{"formula": "Al3 Nb2 Pd1", "sg": "P6₃/mmc, hexagonal", "xc": "r2SCAN+rVV10", "volume [Å³/atom]": 15.5}
{"formula": "half-Heusler TiCoSb", "case": "2 GPa", "xc": "r2SCAN meta-GGA", "volume [Å³/atom]": 16.5}
{"formula": "CsCl-type RhAl", "case": "6 GPa", "xc": "DFT (PBEsol)", "volume [Å³/atom]": 12.8}
{"formula": "Al12 Tc1", "sg": "Im3̄, cubic", "xc": "r2SCAN meta-GGA", "volume [Å³/atom]": 16.1}
{"formula": "Ag1 F3 Li1", "sg": "Pca2₁, orthorhombic", "xc": "r2SCAN meta-GGA", "volume [Å³/atom]": 12.7}
{"formula": "Rb4LiCl5", "sg": "P2/m", "xc": "r2SCAN+rVV10", "volume [Å³/atom]": 28.2}
{"formula": "Po1 Th1", "sg": "Pm3̄m, cubic", "xc": "r2SCAN meta-GGA", "volume [Å³/atom]": 30.9}
{"formula": "Au1 Cu1 Li2 O4", "sg": "P4₂/mnm, tetragonal", "xc": "r2SCAN meta-GGA", "volume [Å³/atom]": 10.7}
{"formula": "Li1 S2 Sc1", "sg": "R3̄m, rhombohedral", "case": "uniaxial strain ε = +0.75% along [11̄00]", "xc": "DFT (PBEsol)", "volume [Å³/atom]": 17.3}
{"formula": "Lu1 Ni4 P2", "sg": "P4₂/mnm, tetragonal", "xc": "r2SCAN meta-GGA", "volume [Å³/atom]": 12.4}
{"formula": "ZnBe2N2", "sg": "Amm2", "xc": "HSE06 hybrid DFT", "volume [Å³/atom]": 8.8}
{"formula": "Ag2 Al1 Li4", "sg": "Cmmm, orthorhombic", "xc": "r2SCAN+rVV10", "volume [Å³/atom]": 17.5}
{"formula": "Al1 Rh2 Zn1", "sg": "P4/mmm, tetragonal", "xc": "DFT-LDA", "volume [Å³/atom]": 12.8}
{"formula": "InPO4·H2O", "sg": "P-1", "xc": "r2SCAN meta-GGA", "volume [Å³/atom]": 10.3, "expt.": "volume = 10.28 Å³/atom (diffraction)"}
{"formula": "Ag1 F12 Sb2", "sg": "P1̄, triclinic", "xc": "r2SCAN+rVV10", "volume [Å³/atom]": 13.7, "expt.": "volume = 14.65 Å³/atom (diffraction)"}
{"formula": "Ga4 Ge3 Rh3", "sg": "R3̄m, rhombohedral", "xc": "DFT (PBEsol)", "volume [Å³/atom]": 16.1}
{"formula": "Heusler ZrCu2Al", "sg": "Fm-3m", "xc": "PET-OMAD-S (machine-learned potential)", "volume [Å³/atom]": 14.7}
{"formula": "rock salt CaS", "xc": "r2SCAN+rVV10", "volume [Å³/atom]": 22.9, "expt.": "volume = 23.03 Å³/atom (diffraction)"}
{"formula": "Sr3Cu2Fe2O5Se2", "sg": "I4/mmm", "xc": "r2SCAN meta-GGA", "volume [Å³/atom]": 15.1}
{"formula": "Ga1 Mg1 Sb1 Te1", "sg": "R3m, rhombohedral", "xc": "r2SCAN+rVV10", "volume [Å³/atom]": 31.0}
{"formula": "F6 Gd1 Li3", "sg": "P2₁/m, monoclinic", "xc": "r2SCAN+rVV10", "volume [Å³/atom]": 10.6}
{"formula": "Sb1 Tm1", "sg": "Fm3̄m, cubic", "xc": "r2SCAN+rVV10", "volume [Å³/atom]": 28.2, "expt.": "volume = 29.65 Å³/atom (diffraction)"}
{"formula": "Cu9 Li5 S9", "sg": "P3m1, trigonal", "xc": "r2SCAN meta-GGA", "volume [Å³/atom]": 15.4}
{"formula": "Be", "sg": "P6₃/mmc, hexagonal", "case": "3 GPa", "xc": "r2SCAN+D4", "volume [Å³/atom]": 7.7, "expt.": "Be (P63/mmc) at ambient pressure: volume = 8.11 Å³/atom (diffraction)"}
{"formula": "B6 Ba5 Nd6 O23", "sg": "R3m, rhombohedral", "xc": "r2SCAN meta-GGA", "volume [Å³/atom]": 14.7}
{"formula": "Fe6 P1 Si2", "sg": "P6̄2m, hexagonal", "xc": "r2SCAN meta-GGA", "volume [Å³/atom]": 11.3}
{"formula": "As1 Hf4 Si1 Te3", "sg": "R3m, rhombohedral", "xc": "r2SCAN+rVV10", "volume [Å³/atom]": 23.8}
{"formula": "C2 Mo1 V1", "sg": "P3̄m1, trigonal", "xc": "DFT (PBEsol)", "volume [Å³/atom]": 9.7}
{"formula": "AgAuTe4", "sg": "P2/c", "xc": "r2SCAN+rVV10", "volume [Å³/atom]": 28.4, "expt.": "volume = 27.76 Å³/atom (diffraction)"}
{"formula": "Al1 Ni2 Zn2", "sg": "I4/mmm, tetragonal", "xc": "BEEF-vdW", "volume [Å³/atom]": 12.8}
{"formula": "Ge2 Ir1 La2", "sg": "C2/m, monoclinic", "xc": "r2SCAN meta-GGA", "volume [Å³/atom]": 23.9}
{"formula": "rhombohedral LaOF", "sg": "R3̄m, rhombohedral", "xc": "PET-OMAD-S (machine-learned potential)", "volume [Å³/atom]": 16.3, "expt.": "volume = 15.96 Å³/atom (diffraction)"}